Simulation summary

We ran HSE06, on the structure from r2SCAN on NdGaO3 in Pnma and found that its high-frequency dielectric constant (HSE06) is 4.24. As measured, it has an electronic permittivity of 4.3 (along a, 295 K, infrared generalized ellipsometry).
When BeCdZn2P4 in P2_1 is calculated with HSE06, on the structure from r2SCAN, the high-frequency dielectric constant (HSE06) is 12.17.
When TiSn3O5 in R3 is calculated with HSE06, on the structure from r2SCAN+rVV10, the high-frequency dielectric constant (HSE06) is 5.64.